Calculated properties

a-Si-B-Ca-O (cation ratio Si:B:Ca = 56:38:6); r²SCAN+rVV10 (remark: a learned potential made the glass; the cells have voids); longitudinal acoustic (LA) sound velocity vLA 4.99 km/s; transverse sound velocity vt 2.98 km/s
a-Si-B-O (cation ratio Si:B = 73:27); r²SCAN+rVV10 (remark: a learned potential made the glass; the cells have voids); longitudinal acoustic (LA) sound velocity vLA 5.17 km/s; transverse sound velocity vt 3.03 km/s
C15 Bi₂Rb; rVV10; speed of sound for longitudinal waves 2.43 km/s; vT 1.13 km/s; ΘD 112 K [experiment: Debye temperature = 127 K (single crystal, calorimetric, low-temperature specific heat)]
rocksalt silver bromide (space group #225); optB88-vdW; speed of sound for longitudinal waves 3.02 km/s; vT 1.25 km/s; ΘD 143 K [experiment: longitudinal speed of sound = 2.9 km/s, Debye temperature = 140 K (calorimetric)]